DFT results

Within r²SCAN+rVV10, Al at the Sn position in PbS₃Sn (space group Pnma, no. 62) (site fraction 1/8) is found to have a unit-cell edge length a of 8.667 Å, a lattice parameter b of 3.790 Å, a lattice constant c of 14.00 Å, a mean distance between the dopant and its 6 nearest neighbours of 2.458 Å and a ΔV_atom/V_atom of -2.255 %.

CoFeGaV (space group F4̄3m, no. 216) was studied in DFT-r2SCAN (remark: doubtful), where its unit-cell edge length a equals 5.707 Å. In experiments on it, a = 5.806 Å (polycrystal, 295 K, powder XRD).

Within DFT-HSE06, Ag at the Ta position in LiNbO3-type LiO₃Ta (site fraction 1/14) is found to have a unit-cell edge length a of 5.133 Å, a lattice constant c of 13.76 Å, a mean distance between the dopant and its 6 nearest neighbours of 1.990 Å and a ΔV_atom/V_atom of -0.426 %.

berndtite (S₂Sn) (space group P3̄m1, no. 164) was studied in HSE06+D3, where its unit-cell edge length a equals 3.629 Å and its lattice constant c equals 5.729 Å. Experiment gives it a = 3.639, c = 5.868 Å (berndtite C6).

Within r²SCAN+D3(BJ), C12H14Cl4N4O2Pt (space group P-1) (at 3 GPa) is found to have a unit-cell edge length a of 6.702 Å, a lattice parameter b of 6.957 Å, a lattice constant c of 7.968 Å, a D_calc of 2.720 g/cm^3, a mean nearest-neighbour distance of 1.259 Å and a shortest N–X distance (X in the first shell) of 1.010 Å. When C12H14Cl4N4O2Pt (P-1) is measured, a = 6.889, b = 7.707, c = 8.203 Å (single crystal, 173 K, single-crystal X-ray diffraction, on the paper's own axes).

Within DFT-r2SCAN, GaHfNi (space group P6̄2m, no. 189) is found to have a unit-cell edge length a of 6.819 Å and a lattice constant c of 3.388 Å.

Within DFT-PBEsol, Fe3NiS6 (space group R-3) is found to have a unit-cell edge length a of 5.695 Å, a lattice constant c of 15.02 Å, a D_calc of 4.944 g/cm^3 and a mean nearest-neighbour distance of 2.190 Å.

CrRbSe₂ (space group R3̄m, no. 166) (magnetic configuration: parallel) was studied in DFT-PBEsol, where its unit-cell edge length a equals 3.822 Å, its lattice constant c equals 22.64 Å, its D_calc equals 5.138 g/cm^3 and its mean nearest-neighbour distance equals 2.747 Å.

Within DFT-r2SCAN, MoIr3 (space group P63/mmc) (+1.2% biaxial strain in the (11-20) plane) is found to have a unit-cell edge length a of 5.543 Å, a lattice constant c of 4.439 Å, a D_calc of 19.10 g/cm^3, a mean nearest-neighbour distance of 2.726 Å, a shortest Mo–X distance (X in the first shell) of 2.731 Å and a longest Mo bond length in the first coordination shell of 2.773 Å. Measurements on unstrained MoIr3 (MgCd3 type, P63/mmc) find a = 5.487, c = 4.385 Å.

AsGeMgP (space group I2₁2₁2₁, no. 24) was studied in DFT-r2SCAN, where its unit-cell edge length a equals 5.819 Å, its lattice parameter b equals 5.899 Å, its lattice constant c equals 10.86 Å, its D_calc equals 3.613 g/cm^3, its mean nearest-neighbour distance equals 2.418 Å and its mean interatomic distance between germanium and its 4 nearest neighbouring atoms equals 2.385 Å.

melilite-type CdGe₂OS₆Sr₂ was studied in DFT-HSE06, where its unit-cell edge length a equals 9.677 Å and its lattice constant c equals 6.228 Å. In the lab, CdGe2OS6Sr2 (P-421m) shows a = 9.608 Å (single crystal, 296 K, single-crystal X-ray diffraction).

Within DFT-r2SCAN, F substituting for O (3-fold site) in K2Li2RhO4 (space group C2/m) (1 in 16) is found to have a unit-cell edge length a of 11.69 Å, a lattice parameter b of 3.250 Å, a lattice constant c of 5.951 Å, a mean distance between the dopant and its 3 nearest neighbours of 2.133 Å and a ΔV_atom/V_atom of 0.616 %.

A sheet of In7GaSe8 was studied in DFT-r2SCAN, where its unit-cell edge length a equals 8.005 Å, its lattice parameter b equals 13.86 Å and its thickness excluding van der Waals radii equals 5.447 Å.

Within DFT-r2SCAN, orthorhombic InO₄V (biaxial ε_∥ = +0.75%, (100) plane) is found to have a unit-cell edge length a of 5.716 Å, a lattice parameter b of 8.587 Å, a lattice constant c of 6.694 Å, a D_calc of 4.644 g/cm^3, a mean nearest-neighbour distance of 1.777 Å and a shortest O–X distance (X in the first shell) of 1.659 Å. As measured, InO4V (Cmcm) has a = 5.765, b = 8.542, c = 6.592 Å (on the paper's own axes). As measured, unstrained InO4V (phase not stated) has a density of 4.61 g/cm³ (crystalline phase).

Within DFT-r2SCAN, GaLaNi (space group P6̄m2, no. 187) is found to have a unit-cell edge length a of 4.268 Å, a lattice constant c of 4.058 Å, a D_calc of 6.933 g/cm^3 and a mean nearest-neighbour distance of 2.707 Å.

Within HSE06+D3, Ag₄F₂S (space group I4/mmm, no. 139) is found to have a unit-cell edge length a of 4.812 Å, a lattice constant c of 11.85 Å, a D_calc of 6.071 g/cm^3 and a mean nearest-neighbour distance of 2.199 Å.

Within DFT-r2SCAN, Heusler AlCo₂Ta is found to have a unit-cell edge length a of 5.921 Å, a D_calc of 10.42 g/cm^3 and a mean nearest-neighbour distance of 2.564 Å. Experimentally, AlCo2Ta (Fm-3m) has a = 5.93 Å (L2_1).

Cu₈NiPt (space group P4/m, no. 83) (biaxial ε_∥ = +1.6%, (001) plane) was studied in DFT-r2SCAN, where its unit-cell edge length a equals 5.781 Å, its lattice constant c equals 3.548 Å, its D_calc equals 10.67 g/cm^3, its mean nearest-neighbour distance equals 2.507 Å, its shortest Pt–X distance (X in the first shell) equals 2.591 Å and its longest Pt bond length in the first coordination shell equals 2.621 Å.

Within DFT-r2SCAN, Co at the Sn position in A15 SnTa₃ (doped with 6.25% cobalt) is found to have a unit-cell edge length a of 5.279 Å, a mean distance between the dopant and its 12 nearest neighbours of 2.871 Å and a ΔV_atom/V_atom of -0.876 %.

Within DFT-r2SCAN, Al₂GaN₃ (space group I4̄m2, no. 119) is found to have a unit-cell edge length a of 3.123 Å and a lattice constant c of 13.21 Å.

Within DFT-r2SCAN, HfNi₂Si₂Ti (space group Amm2, no. 38) is found to have a unit-cell edge length a of 3.614 Å, a lattice parameter b of 3.512 Å, a lattice constant c of 13.64 Å, a D_calc of 7.670 g/cm^3, a mean nearest-neighbour distance of 2.493 Å and a shortest Ti–X distance (X in the first shell) of 2.397 Å.

AgCuCdSiTe4 (space group I-4) was studied in DFT-HSE06, where its unit-cell edge length a equals 6.261 Å, its lattice constant c equals 12.22 Å, its D_calc equals 5.703 g/cm^3, its mean nearest-neighbour distance equals 2.616 Å, its shortest Ag–X distance (X in the first shell) equals 2.776 Å and its longest Ag bond length in the first coordination shell equals 2.776 Å.

Within RPBE, B2 RuZr (space group Pm3̄m, no. 221) is found to have a unit-cell edge length a of 3.289 Å. As measured, it has a = 3.253 Å (diffraction).

Within DFT-r2SCAN, LaRu₃Ta₂ (space group P4/mmm, no. 123) is found to have a unit-cell edge length a of 3.157 Å, a lattice constant c of 10.79 Å, a D_calc of 12.41 g/cm^3, a mean nearest-neighbour distance of 2.733 Å and a mean interatomic distance between tantalum and its 8 nearest neighbouring atoms of 2.699 Å.